Calculated properties

GGA-PBEsol run on trigonal barium silicide (P3̄m1) finished: cell length a = 4.036 Å, c = 5.197 Å, ρ = 4.383 g/cm³, mean distance to the closest neighbouring atom = 2.696 Å, smallest separation between any barium atom and another atom = 3.269 Å; vs experimental value: a = 4.061, c = 5.293 Å (polycrystal, powder XRD), density 4.26 g/cm³ (high-pressure form, EuGe2 type)
GGA-PBEsol run on Mn3P (I-4) finished: cell length a = 8.779 Å, c = 4.366 Å, ρ = 7.728 g/cm³, mean distance to the closest neighbouring atom = 2.234 Å; vs experimental value: a = 9.179, c = 4.568 Å (tetragonal Ni3P-type, powder, 300 K, X-ray diffraction), density 6.7 g/cm³
PBE+D3 run on olivine-type Tm₂ZnS₄ finished: cell length a = 13.217 Å, length of lattice vector b = 7.705 Å, c = 6.234 Å; vs experimental value: a = 13.308, b = 7.769, c = 6.285 Å (diffraction, on the paper's own axes)
r²SCAN run on HfCoNiGa (F4̄3m) finished: cell length a = 6.043 Å, ρ = 11.01 g/cm³, mean distance to the closest neighbouring atom = 2.617 Å, shortest interatomic distance = 2.617 Å
HSE06 run on KAuC₂ (P4/mmm) finished: cell length a = 4.326 Å, c = 5.207 Å, ρ = 4.432 g/cm³, mean distance to the closest neighbouring atom = 1.895 Å
GGA-PBEsol run on CsCl-type HfCo finished: cell length a = 3.115 Å; vs experimental value: a = 3.165 Å (primitive cubic, powder, mechanically alloyed)
r²SCAN run on SrMgSi (Pnma) finished: cell length a = 7.815 Å, length of lattice vector b = 4.605 Å, c = 8.446 Å, ρ = 3.059 g/cm³, mean distance to the closest neighbouring atom = 2.939 Å
HSE06 run on ScMoO₄F (C2/m) finished: cell length a = 9.214 Å, length of lattice vector b = 7.024 Å, c = 8.691 Å
r²SCAN run on Nb₃B₄ (Immm), +0.8% biaxial strain in the (010) plane finished: cell length a = 3.169 Å, length of lattice vector b = 3.284 Å, c = 14.21 Å, ρ = 7.232 g/cm³, mean distance to the closest neighbouring atom = 2.080 Å, shortest Nb nearest-neighbour distance = 2.374 Å; vs experimental value: Nb3B4 (Immm): a = 3.137, b = 3.305, c = 14.82 Å (diffraction, on the paper's own axes); unstrained Nb3B4 (Immm): density 7.3 g/cm³
rev-vdW-DF2 run on AlB2-type TaB2 (P6/mmm) finished: cell length a = 3.092 Å, c = 3.319 Å; vs experimental value: a = 3.098 Å (hexagonal)
PBE0 run on manganese thiophosphate (MnPS₃) (C2/m) finished: cell length a = 6.085 Å, length of lattice vector b = 10.540 Å, c = 7.601 Å, angle β between lattice vectors a and c = 105.42 deg; vs experimental value: a = 6.077, b = 10.55, c = 6.805 Å (monoclinic layered, powder XRD, on the paper's own axes)
r²SCAN run on AgCd₂GaS₂Se₂ (Cm), Se-site Bi (next to 3 Cd and 1 Ga), 1 in 8 finished: cell length a = 15.38 Å, length of lattice vector b = 4.067 Å, c = 7.303 Å, average nearest-neighbor distance at the 4-coordinate dopant site = 2.795 Å, atomic volume change ΔΩ/Ω0 = 1.858 %